Simulation summary

cobalt zinc tin oxide (CoZnSn2O6) [No. 146] by DFT (PBEsol) (remark: without LO-TO splitting) -> maximum zone-center phonon frequency (no LO-TO splitting) 584 1/cm
Sr-Pd-Ir-Al compound SrPdIrAl5 [No. 44] by DFT (PBEsol) (remark: without LO-TO splitting) -> maximum zone-center phonon frequency (no LO-TO splitting) 451 1/cm
KLaGeF6 [No. 143] by hybrid DFT (HSE06) (remark: without LO-TO splitting) -> maximum zone-center phonon frequency (no LO-TO splitting) 445 1/cm
Cd4Mg2STe5 [No. 156] by DFT (r2SCAN) (remark: without LO-TO splitting) -> maximum zone-center phonon frequency (no LO-TO splitting) 298 1/cm
scandium indium aluminum nitride (Sc2InAlN4) [No. 6], +2% strain along [010], no Poisson relaxation by DFT (PBEsol) (remark: without LO-TO splitting) -> maximum zone-center phonon frequency (no LO-TO splitting) 647 1/cm
Mg3ZnSTeSe2 [No. 38] by DFT (r2SCAN) (remark: without LO-TO splitting) -> maximum zone-center phonon frequency (no LO-TO splitting) 327 1/cm
barium calcium oxide (BaCa2O3) [No. 71], fixed BaSr2O3 cell by AM05 (remark: without LO-TO splitting) -> maximum zone-center phonon frequency (no LO-TO splitting) 327 1/cm
TaGaSeCl4 [No. 5] by r2SCAN+rVV10 (remark: without LO-TO splitting) -> maximum zone-center phonon frequency (no LO-TO splitting) 363 1/cm
magnesium lead selenide (MgPb5Se6) [No. 155] by MACE-MPA-0 (machine-learned potential) (remark: without LO-TO splitting) -> maximum zone-center phonon frequency (no LO-TO splitting) 197 1/cm
Co-Ni-Ag-Ir compound CoNiAgIr [No. 25], uniaxial strain ε = +0.5% along [010] by SevenNet-l3i5 (machine-learned potential) (remark: without LO-TO splitting) -> maximum zone-center phonon frequency (no LO-TO splitting) 262 1/cm
barium calcium selenide (BaCa3Se4) [No. 123] by PET-MAD-S 1.6 (machine-learned potential) (remark: without LO-TO splitting) -> maximum zone-center phonon frequency (no LO-TO splitting) 235 1/cm
cesium zinc tin telluride (Cs2Zn2SnTe4) [No. 12] by hybrid DFT (HSE06) (remark: without LO-TO splitting) -> maximum zone-center phonon frequency (no LO-TO splitting) 193 1/cm
lead gallium telluride (PbGa2Te4) [No. 66] by PET-OMat-S (machine-learned potential) (remark: without LO-TO splitting) -> maximum zone-center phonon frequency (no LO-TO splitting) 221 1/cm
LiScP2O7 [P21] by DFT (r2SCAN) (remark: without LO-TO splitting) -> maximum zone-center phonon frequency (no LO-TO splitting) 1216 1/cm
yttrium scandium indium nitride (YScIn2N4) [No. 166] by PET-OMat-S+D3(BJ) (machine-learned potential) (remark: without LO-TO splitting) -> maximum zone-center phonon frequency (no LO-TO splitting) 580 1/cm
La-Rh-Au compound La2RhAu [No. 160] by PET-MAD-S 1.6 (machine-learned potential) (remark: without LO-TO splitting) -> maximum zone-center phonon frequency (no LO-TO splitting) 134 1/cm
rubidium beryllium phosphide (RbBeP) [No. 187] by DFT (r2SCAN) (remark: without LO-TO splitting) -> maximum zone-center phonon frequency (no LO-TO splitting) 587 1/cm
technetium palladium platinum oxide (TcPd2PtO6) [No. 65] by DFT (r2SCAN) (remark: without LO-TO splitting) -> maximum zone-center phonon frequency (no LO-TO splitting) 656 1/cm
Zn-Al compound Zn3Al [No. 12], under biaxial strain of -1% in the (010) plane by hybrid DFT (HSE06) (remark: without LO-TO splitting) -> maximum zone-center phonon frequency (no LO-TO splitting) 283 1/cm
barium zinc molybdenum nitride (Ba2ZnMoN4) [No. 59] by DFT (r2SCAN) (remark: without LO-TO splitting) -> maximum zone-center phonon frequency (no LO-TO splitting) 913 1/cm
Sn2Ge3S2Te3 [No. 8] by PET-MAD-S 1.6 (machine-learned potential) (remark: without LO-TO splitting) -> maximum zone-center phonon frequency (no LO-TO splitting) 259 1/cm
Ca2Sb2O7 (calcium pyroantimonate) [No. 12] by PET-OMat-S (machine-learned potential) (remark: without LO-TO splitting) -> maximum zone-center phonon frequency (no LO-TO splitting) 808 1/cm
calcium ruthenium oxide (Ca4Ru6O19) [No. 197] by DFT (r2SCAN) (remark: without LO-TO splitting) -> maximum zone-center phonon frequency (no LO-TO splitting) 721 1/cm
La-Au-Ga compound LaAuGa6 [No. 123], under an applied pressure of 15 GPa by DFT (PBEsol) (remark: without LO-TO splitting) -> maximum zone-center phonon frequency (no LO-TO splitting) 313 1/cm
rhombohedral Al4C3 [R-3m], +1.2% uniaxial strain along [11-20] by DFT (r2SCAN) (remark: without LO-TO splitting) -> maximum zone-center phonon frequency (no LO-TO splitting) 887 1/cm; vs experiment: Al4C3 (R-3m): highest zone-centre phonon = 864 cm⁻¹ (the highest of six Raman-active modes, at room temperature, by Raman spectroscopy, on a powder)
Ir-Sn compound IrSn2 [No. 225] by DFT (r2SCAN) (remark: without LO-TO splitting) -> maximum zone-center phonon frequency (no LO-TO splitting) 144 1/cm
K2TeOF4 [No. 63] by DFT (r2SCAN) (remark: has imaginary modes; without LO-TO splitting) -> maximum zone-center phonon frequency (no LO-TO splitting) 857 1/cm
sodium lithium tin fluoride (NaLiSn2F6) [No. 146] by PET-MAD-S 1.6 (machine-learned potential) (remark: without LO-TO splitting) -> maximum zone-center phonon frequency (no LO-TO splitting) 455 1/cm
francium calcium zinc iodide (Fr2CaZnI6) [No. 164] by DFT (PBEsol) (remark: without LO-TO splitting) -> maximum zone-center phonon frequency (no LO-TO splitting) 214 1/cm
LiCNS [R3m] by PET-OMAD-S (machine-learned potential) (remark: without LO-TO splitting) -> maximum zone-center phonon frequency (no LO-TO splitting) 2178 1/cm
CdZn3Se2Te2 [No. 8] by Stillinger-Weber (force field) (remark: without LO-TO splitting) -> maximum zone-center phonon frequency (no LO-TO splitting) 305 1/cm
Y-Cu-Ga compound YCu3Ga2 [No. 65] by DFT (PBEsol) (remark: without LO-TO splitting) -> maximum zone-center phonon frequency (no LO-TO splitting) 279 1/cm